First-principles data

## FePd13 (C2/m, monoclinic)
DFT-r2SCAN results
energy above hull (E_hull): 100 meV per atom
energy of cohesion: 4.11 eV/atom
electronic density of states at the Fermi level N(E_F): 1.00 per eV per atom
γ_bare: 33.2 mJ/(mol K²)
crystallographic density D_x: 11.23 g/cm^3

## Y4BiSe3 (Cmmm, orthorhombic)
r2SCAN+rVV10 results
energy above hull (E_hull): 24 meV per atom
energy of cohesion: 5.30 eV/atom
electronic density of states at the Fermi level N(E_F): 0.41 per eV per atom
γ_bare: 7.68 mJ/(mol K²)
crystallographic density D_x: 6.53 g/cm^3
energy of formation including the spin-orbit interaction: -1.786 eV/atom

## MgZrNi4 (F-43m, cubic)
DFT-r2SCAN results
energy above hull (E_hull): 0.0 meV per atom
energy of cohesion: 4.72 eV/atom
electronic density of states at the Fermi level N(E_F): 0.49 per eV per atom
γ_bare: 6.90 mJ/(mol K²)
crystallographic density D_x: 7.39 g/cm^3

## UIrGe (Pnma, orthorhombic)
DFT-r2SCAN results
energy above hull (E_hull): 0.0 meV per atom
energy of cohesion: 6.25 eV/atom
electronic density of states at the Fermi level N(E_F): 0.49 per eV per atom
γ_bare: 3.48 mJ/(mol K²)
crystallographic density D_x: 14.63 g/cm^3
energy of formation including the spin-orbit interaction: -0.790 eV/atom
observed: Sommerfeld coefficient 15.99 mJ/(mol K²) (in the antiferromagnetic state)

## LaRhPdIn2 (P4/nmm, tetragonal)
DFT-r2SCAN results
energy above hull (E_hull): 58 meV per atom
energy of cohesion: 4.36 eV/atom
electronic density of states at the Fermi level N(E_F): 0.57 per eV per atom
γ_bare: 6.70 mJ/(mol K²)
crystallographic density D_x: 8.55 g/cm^3

## Ca2CoGa4Ge2 (I4/mmm, tetragonal)
DFT-r2SCAN results
energy above hull (E_hull): 36 meV per atom
energy of cohesion: 3.56 eV/atom
electronic density of states at the Fermi level N(E_F): 0.23 per eV per atom
γ_bare: 4.86 mJ/(mol K²)
crystallographic density D_x: 5.49 g/cm^3

## Zr3Fe2Co (P4/mmm, tetragonal)
DFT-r2SCAN results
energy above hull (E_hull): 80 meV per atom
energy of cohesion: 5.31 eV/atom
electronic density of states at the Fermi level N(E_F): 0.76 per eV per atom
γ_bare: 10.68 mJ/(mol K²)
crystallographic density D_x: 7.47 g/cm^3

## La2Co4Ge3Sb (P4mm, tetragonal)
DFT-r2SCAN results
energy above hull (E_hull): 74 meV per atom
energy of cohesion: 4.62 eV/atom
electronic density of states at the Fermi level N(E_F): 0.52 per eV per atom
γ_bare: 12.2 mJ/(mol K²)
crystallographic density D_x: 7.79 g/cm^3
energy of formation including the spin-orbit interaction: -0.523 eV/atom

## half-Heusler MgPtSn
DFT-r2SCAN results
energy above hull (E_hull): 0.0 meV per atom
energy of cohesion: 4.28 eV/atom
electronic density of states at the Fermi level N(E_F): 0.41 per eV per atom
γ_bare: 2.91 mJ/(mol K²)
crystallographic density D_x: 8.99 g/cm^3
energy of formation including the spin-orbit interaction: -0.709 eV/atom

## La2MnSi2 (C2/m, monoclinic)
DFT-r2SCAN results
energy above hull (E_hull): 9 meV per atom
energy of cohesion: 4.77 eV/atom
electronic density of states at the Fermi level N(E_F): 0.10 per eV per atom
γ_bare: 1.15 mJ/(mol K²)
crystallographic density D_x: 5.41 g/cm^3

## Ti6IrBi2 (P-62m, hexagonal)
DFT-r2SCAN results
energy above hull (E_hull): 63 meV per atom
energy of cohesion: 4.78 eV/atom
electronic density of states at the Fermi level N(E_F): 0.41 per eV per atom
γ_bare: 8.73 mJ/(mol K²)
crystallographic density D_x: 8.72 g/cm^3
energy of formation including the spin-orbit interaction: -0.343 eV/atom

## Ca2Mg3Pt2In (Cm, monoclinic)
DFT-r2SCAN results
energy above hull (E_hull): 28 meV per atom
energy of cohesion: 3.61 eV/atom
electronic density of states at the Fermi level N(E_F): 0.51 per eV per atom
γ_bare: 9.68 mJ/(mol K²)
crystallographic density D_x: 6.05 g/cm^3
energy of formation including the spin-orbit interaction: -0.710 eV/atom

## Rh7IrPt4 (P-3m1)
DFT-r2SCAN results
energy above hull (E_hull): 21 meV per atom
energy of cohesion: 5.67 eV/atom
electronic density of states at the Fermi level N(E_F): 1.43 per eV per atom
γ_bare: 40.3 mJ/(mol K²)
crystallographic density D_x: 16.38 g/cm^3
E_coh with spin-orbit coupling: 5.33 eV/atom

## Ca3CuGa3Ge2 (P-62m, hexagonal)
DFT-r2SCAN results
energy above hull (E_hull): 48 meV per atom
energy of cohesion: 3.48 eV/atom
electronic density of states at the Fermi level N(E_F): 0.19 per eV per atom
γ_bare: 4.05 mJ/(mol K²)
crystallographic density D_x: 4.93 g/cm^3

## Co7Ni3 (Amm2, orthorhombic)
DFT-r2SCAN results
energy above hull (E_hull): 22 meV per atom
energy of cohesion: 4.70 eV/atom
electronic density of states at the Fermi level N(E_F): 0.74 per eV per atom
γ_bare: 17.5 mJ/(mol K²)
crystallographic density D_x: 9.15 g/cm^3

## Zr5Os4Ag (P4/mmm)
DFT-r2SCAN results
energy above hull (E_hull): 25 meV per atom
energy of cohesion: 6.88 eV/atom
electronic density of states at the Fermi level N(E_F): 0.40 per eV per atom
γ_bare: 9.5 mJ/(mol K²)
crystallographic density D_x: 12.17 g/cm^3
energy of formation including the spin-orbit interaction: -0.491 eV/atom

## Ir2HfAl (I4/mmm, tetragonal)
DFT-r2SCAN results
energy above hull (E_hull): 0.0 meV per atom
energy of cohesion: 7.12 eV/atom
electronic density of states at the Fermi level N(E_F): 0.18 per eV per atom
γ_bare: 1.68 mJ/(mol K²)
crystallographic density D_x: 15.75 g/cm^3
energy of formation including the spin-orbit interaction: -1.053 eV/atom

## Y5InSe4 (I4/m)
r2SCAN+rVV10 results
energy above hull (E_hull): 0.0 meV per atom
energy of cohesion: 5.29 eV/atom
electronic density of states at the Fermi level N(E_F): 0.32 per eV per atom
γ_bare: 7.6 mJ/(mol K²)
crystallographic density D_x: 5.83 g/cm^3

## quadruple perovskite BiMn7O12 (Cm, monoclinic)
r2SCAN+U results
energy above hull (E_hull): 32 meV per atom
electronic density of states at the Fermi level N(E_F): 0.13 per eV per atom
γ_bare: 6.0 mJ/(mol K²)
crystallographic density D_x: 6.20 g/cm^3
energy of formation including the spin-orbit interaction: -1.894 eV/atom

## CaAu4ZnAl2 (R-3m, rhombohedral)
DFT-r2SCAN results
energy above hull (E_hull): 93 meV per atom
energy of cohesion: 3.53 eV/atom
electronic density of states at the Fermi level N(E_F): 0.30 per eV per atom
γ_bare: 5.68 mJ/(mol K²)
crystallographic density D_x: 10.51 g/cm^3
energy of formation including the spin-orbit interaction: -0.488 eV/atom

## La2CP (P1)
DFT-r2SCAN results
energy above hull (E_hull): 8 meV per atom
energy of cohesion: 5.76 eV/atom
electronic density of states at the Fermi level N(E_F): 0.36 per eV per atom
γ_bare: 3.44 mJ/(mol K²)
crystallographic density D_x: 5.86 g/cm^3

## NbV3Ga2 (C2/m, monoclinic)
DFT-r2SCAN results
energy above hull (E_hull): 121 meV per atom
energy of cohesion: 4.56 eV/atom
electronic density of states at the Fermi level N(E_F): 0.55 per eV per atom
γ_bare: 7.86 mJ/(mol K²)
crystallographic density D_x: 7.31 g/cm^3

## Ca2AgAu4Si3 (P-4m2)
DFT-r2SCAN results
energy above hull (E_hull): 59 meV per atom
energy of cohesion: 3.92 eV/atom
electronic density of states at the Fermi level N(E_F): 0.34 per eV per atom
γ_bare: 8.0 mJ/(mol K²)
crystallographic density D_x: 8.94 g/cm^3
energy of formation including the spin-orbit interaction: -0.472 eV/atom

## Cs2Mn3ScF12 (R-3m, rhombohedral)
r2SCAN+U results
energy above hull (E_hull): 0.0 meV per atom
electronic density of states at the Fermi level N(E_F): 0.017 per eV per atom
γ_bare: 0.7 mJ/(mol K²)
crystallographic density D_x: 3.80 g/cm^3